First-principles data

formula	symmetry	case	functional	remark	result	measured
tetragonal SnF4	I4_1/a	calculated at 300 K	r2SCAN	-	lattice thermal conductivity within one 100 nm grain (a) 2.7 W/(m K); lattice thermal conductivity within one 100 nm grain (b) 2.7 W/(m K); lattice thermal conductivity within one 100 nm grain (c) 4.2 W/(m K)	-
monoclinic SrTe2O5	P2_1/c	-	r2SCAN	-	hole mass (at 2° from c) 4.0 m_e; hole mass (along b) 6.7 m_e; hole mass (at 2° from the normal to the bc plane) 7.9 m_e	-
orthorhombic SrPtGa	Pnma	-	r2SCAN	-	permittivity at 633 nm (ε1) 0.28; permittivity at 633 nm (ε2) 14	-
orthorhombic Ag3PSe4	Pmn2_1	N incorporated on the Se sublattice, 2a site, fractional coordinates 0, 0.81, 0.07, growth limit where the defect forms most readily	r2SCAN with HSE06 band edges	further charges may be stable	formation energy with Fermi level in mid gap 2.36 eV	-
hexagonal IrB3	P6_3/mmc	-	r2SCAN	-	density 10.93 g/cm³; energy above competing phases 110 meV/atom; cohesive energy 6.45 eV/atom; states at Fermi level 0.41 per eV per atom	-
hexagonal TlAgSe	P-6m2	-	HSE06	-	computed least direct gap 0.32 eV; computed band gap with spin-orbit coupling 0.00 eV	-
orthorhombic TaRhIrPd	Pmmm	-	r2SCAN	-	mean Bader basin volume (Ta) 12.1 Å³; mean Bader basin volume (Rh) 15.1 Å³; mean Bader basin volume (Ir) 17.4 Å³; mean Bader basin volume (Pd) 14.7 Å³	-
orthorhombic Hf3ZrTi2Au3Cu3	Cmm2	+2.4% strain applied along the [001] axis	PBEsol	-	lowest optical phonon at the zone centre (negative if imaginary) 54.20 cm⁻¹	-
tetragonal Co4IrAl5	P4/mmm	-	r2SCAN	metallic, and in good metals electrons carry most of the heat	bulk over shear modulus 1.50; longitudinal sound speed 6.85 km/s; transverse sound speed 4.07 km/s; mean sound speed 4.51 km/s; Debye temperature 589 K; minimum lattice thermal conductivity 1.6 W/(m K)	-
hexagonal CaCdAsH	P6_3mc	+0.5% strain applied along the [11-20] axis	PBEsol	-	lowest optical phonon at the zone centre (negative if imaginary) 60.22 cm⁻¹	-
MoNi4 on GaN(000-1)	-	-	r2SCAN	-	interface energy 2.14 J/m²	-
monoclinic Al6AsPS4	C2/m	-	r2SCAN+SOC	-	volume 17 Å³/atom	-
Ni2TaGa	Fm-3m	-	r2SCAN	-	volume 13 Å³/atom	volume 13.05 Å³/atom (diffraction)
cubic NiO	Fm-3m	-	HSE06	-	electronic permittivity 5.11; refractive index 2.26; birefringence 0.000; reflectance below the gap 0.149; electronic polarisability 2.52 Å³ per formula unit	electronic permittivity 5.4, refractive index 2.27 (bunsenite, rock-salt, at 671 nm), size of the birefringence 0.003 (at 590 nm, thin layer, single antiferromagnetic domain below Néel temperature, optic axis [111], approximate)
monoclinic C9H16BF4FeN5O3	Cc	-	r2SCAN+rVV10	-	mean Bader charge (Fe) 1.16 e; mean Bader charge (B) 2.52 e; mean Bader charge (C) 0.25 e; mean Bader charge (O) -0.36 e; mean Bader charge (N) -0.43 e; mean Bader charge (H) 0.05 e	-
monoclinic Co2VO3(PO4)	Cm	-	r2SCAN+U	-	effective density of valence states at 300 K 4.5e+20 per cm³; distance to the next valence band of its spin 0.12 eV; distance to the valence top of the other spin 0.09 eV	-